Simulation summary

Q: What does DFT (PBEsol) give for α-Sn (space group Fd-3m) (+1.5% biaxial strain in the (001) plane)?
A: The volume is 35.5 Å³ per atom.
When unstrained Sn (Fd-3m) is measured, the volume is 34.19 Å³/atom (diffraction).

Q: What does DD-r²SCANH with spin-orbit coupling give for Ba₂PBr (space group R3̄m, rhombohedral)?
A: The calculated band gap is 2.38 eV.

Task: estimate the HSE06@PBE result for LaKS₂ (space group R3̄m, rhombohedral) (at p = 4.5 GPa).
Answer: calculated band gap 3.36 eV
In experiments on LaKS2 (R-3m), the band gap is 3.82 eV (doped, band edge in photoluminescence excitation).

Task: estimate the r2SCAN meta-GGA result for TiMnBN (space group Cmcm).
Answer: formation energy -1.17 eV per atom

Q: What does DFT (PBEsol) give for Mg₂SiO₄ (space group Fd3̄m, cubic) (ε_biax = -0.8% in the (001) plane)?
A: The energy relative to the unstrained cell is 1.545 meV/atom and the mean in-plane stress, positive in tension is -3.019 GPa.

Q: What does r2SCAN meta-GGA give for ReO3-type AlF₃?
A: The magnetic moment is 0.00 μB per atom.

Q: What does r²SCAN+rVV10 give for AgCu₂Ti₆ (space group I4/mmm, tetragonal)?
A: The magnetic moment is 0.00 μB per atom.

Q: What does DFT (PBEsol) give for wurtzite MgTe (space group P63mc)?
A: The bulk modulus is 36 GPa.

Q: What does r2SCAN meta-GGA give for Sn₄PdLa₂ (space group Amm2, orthorhombic)?
A: The density is 7.42 g/cm³, the energy above competing phases is 8 meV/atom, the cohesive energy is 4.37 eV/atom and the states at Fermi level is 0.38 per eV per atom.

Q: What does r2SCAN meta-GGA give for ZnSr₃Sb₂O₉ (space group P3̄m1, trigonal)?
A: The density is 6.18 g/cm³, the energy above competing phases is 21 meV/atom and the cohesive energy is 4.82 eV/atom.

Task: estimate the r2SCAN meta-GGA result for Zn₄SrO₅ (space group Amm2, orthorhombic).
Answer: electronic permittivity by r2SCAN 4.06

Q: What does r²SCAN+rVV10 give for BaZnBr4 (space group I-42m)?
A: The calculated band gap is 4.39 eV.

Task: estimate the HSE06@PBE result for PdAg₂P₂O₇ (space group C2/c, monoclinic) (+2% biaxial strain in (010), no Poisson relaxation).
Answer: calculated band gap 3.02 eV

Q: What does r2SCAN meta-GGA give for Ta₄ErC₅ (space group R3̄m, rhombohedral) (remark: 4f moments left out)?
A: The magnetic moment is 0.00 μB per atom.

Q: What does r2SCAN meta-GGA give for Pb₄Cu₄La₃ (space group Immm, orthorhombic)?
A: The volume is 24.0 Å³ per atom.

Q: What does r2SCAN meta-GGA give for Cu3Au-type Cu₃Pt (+1.5% biaxial strain in (111), no Poisson relaxation)?
A: The calculated band gap is 0.00 eV.
Experimentally, unstrained Cu3Pt (ordered L1_2, Pm-3m) has a band gap of 0 eV (metallic, no gap).